DFT results

Experimentally, PbI2 (P3m1) has a volume of 41.84 Å³/atom (diffraction).
Q: What does rVV10 give for 6H-PbI2 [P3m1]?
A: The mean atomic volume is 42.8 Å3/atom.

Q: What does r2SCAN meta-GGA give for YPtZn [#62]?
A: The mean atomic volume is 19.4 Å3/atom.

Task: estimate the DFT-LDA result for Ga₄P₂AsSb [#111].
Answer: mean atomic volume 22.1 Å3/atom

Q: What does r²SCAN-L give for Ba2TlTaO6 [Fm-3m]?
A: The mean atomic volume is 15.1 Å3/atom.

Task: estimate the PET-OMATPES (a learned potential that was trained on r²SCAN), at its own relaxed structure and not DFT's result for B2 TiCo [Pm-3m].
Answer: mean atomic volume 13.3 Å3/atom

Q: What does r²SCAN+U give for K3Fe2(PO4)3 [C2/c]?
A: The mean atomic volume is 14.2 Å3/atom.

Q: What does r2SCAN meta-GGA give for Nd₃ZnN [#221]?
A: The mean atomic volume is 24.6 Å3/atom.

Task: estimate the DFT (PBEsol) result for ScNbMnFe [F-43m].
Answer: mean atomic volume 14.1 Å3/atom